Calculated properties

Fe5Co4Al [P4/m] by phonons alone in PBEsol, with the spins held in order, at 300 K => electron-phonon resistivity ρe-ph at T = 300 K 4.77 μΩ cm, electron mean free path due to electron-phonon scattering at 300 K 33.0 nm
BaSn(AsO4)2 [P-3, trigonal] by DFT-r2SCAN => calculated minimum vertical band gap in the presence of SOC 3.83 eV
cubic barium zirconate [Pm-3m, cubic], interstitial zirconium (Zr_i), under the most favorable growth conditions for the defect by r2SCAN with HSE06 band edges (remark: further charges may be stable) => defect formation energy at the valence band maximum (q = +4) -8.61 eV, defect formation energy at the valence band maximum (q = +3) -4.79 eV, defect formation energy at the valence band maximum (q = 0) 7.03 eV, defect formation energy at the valence band maximum (q = -1) 11.31 eV
CaNiMoO(PO4)2 [Pnma] by r2SCAN+U => stiffness coefficient c44 22.5 GPa, stiffness coefficient c55 36.5 GPa, stiffness coefficient c66 52.0 GPa
Cu2CdO4 [I4_1/amd, tetragonal] by DFT-HSE06 => calculated smallest valence-to-conduction band separation at the same k-point 2.72 eV, calculated SOC-corrected band gap 2.41 eV
CuNbO3 [R-3c] by r2SCAN shifted to the HSE06 gap => ordinary index no at 589 nm (E ⊥ c) 3.87, n (E ∥ c, λ = 589 nm) 2.99
C12H8N2O9P2VZn2 [P-1, triclinic] by r2SCAN+rVV10 => average Bader volume of N 13.3 Å3, average Bader volume of H 6.1 Å3, average Bader volume of Zn 10.5 Å3, average Bader volume of V 8.3 Å3, average Bader volume of C 10.0 Å3, average Bader volume of P 2.8 Å3
TbWB4 [Pbam, orthorhombic], 300 K by DFT-r2SCAN => phonon thermal conductivity 41 W m⁻¹ K⁻¹, isotopically pure lattice thermal conductivity 43 W m⁻¹ K⁻¹, lattice thermal conductivity including grain-boundary scattering (100 nm grains) 13 W m⁻¹ K⁻¹, thermal diffusivity due to phonons 16 mm²/s, volumetric heat capacity at constant volume 2.57 MJ/(m³ K), anharmonic phonon linewidth as a percentage of phonon frequency (weighted by heat capacity) 0.35
LaSc2Al3 [P4/mmm, tetragonal] by DFT-r2SCAN => calculated band-gap energy 0.00 eV
Mn3Al2B2 [Cmmm, orthorhombic] by DFT-r2SCAN => width of the hyperbolic energy window 0.00 eV, metric chroma (C*) 6, lightness L* 74, a* (+ red, − green) 3, CIE 1976 colour parameter b* 5, smallest principal value of ħω_p 2.95 eV
La2AgGaTe5 [Cmc2_1, orthorhombic] by r2SCAN with spin–orbit coupling => spin splitting of the valence band 0.00 meV, spin-splitting parameter α of the valence band 0.13 eV Å, conduction-band spin splitting 33 meV, spin-splitting strength α in the conduction band 0.83 eV Å
BiMo2O7(O3) [P2_1/m, monoclinic] by r2SCAN+rVV10 => mean atomic volume 14.1 A^3/atom; vs experiment: volume = 14.95 Å³/atom (diffraction)
HgCdS2 [Pna2_1, orthorhombic], sulfur-site nitrogen (N_S), 4a site (0.08, 0.62, 0.63), most favorable growth conditions for the defect by r2SCAN+rVV10 with HSE06 band edges => defect formation energy at the valence band maximum (q = +3) 3.19 eV, defect formation energy at the valence band maximum (q = +2) 3.55 eV, defect formation energy at the valence band maximum (q = -1) 4.69 eV
ThSiH [Cmcm] by DFT-r2SCAN => principal EFG component Vzz at the H site -0.11 ×10²¹ V/m², (Vxx − Vyy)/Vzz at the H site 0.01, magnitude of CQ(H) 0.0078 MHz, highest NQR transition frequency for H 0.0059 MHz
TaNiTe5 [Cmcm] by r2SCAN with spin–orbit coupling (remark: The undoped crystal's own electrons and holes change the coefficient by 10 μV/K or more up to 10²¹ per cm³ at 300 K, up to 10²¹ at 600 K and up to 10²¹ at 900 K, and the second set's often at heavier doping and lower temperature too. Those values, of which some even have their sign reversed, hang on the overlap, and on giving electrons and holes the same relaxation time. r2SCAN can close a real gap. HSE06 gives these bands no gap) => thermopower S (undoped, c direction, 300 K) -9 μV/K, thermopower S (undoped, c direction, 600 K) -19 μV/K, thermopower S (undoped, c direction, 900 K) -34 μV/K
SnIBr2 [C2/m] by HSE06+D3 => me* 0.91 m0